First-principles data

With DFT-PBE, we obtain for rhombohedral KSbV₂O₈ in No. 148 a computed energy band gap of 2.7 eV.
Calculations on hexagonal Li3P in P63/mmc with DFT (LDA) yield a computed energy band gap of 0.6 eV.
With DFT (LDA), we obtain for GaInN2 in P3m1 a computed energy band gap of 0.4 eV. As measured, In0.5Ga0.5N (alloy, wurtzite, P63mc) has a band gap of 1.75 eV (film, 295 K, optical absorption).
Calculations on hexagonal calcium monoselenide in No. 194 with HSE06@PBE yield a computed energy band gap of 3.4 eV. When CaSe (NaCl type, Fm-3m) is measured, the band gap is 3.85 eV (single crystal, 2 K, indirect, X conduction band to Gamma valence band).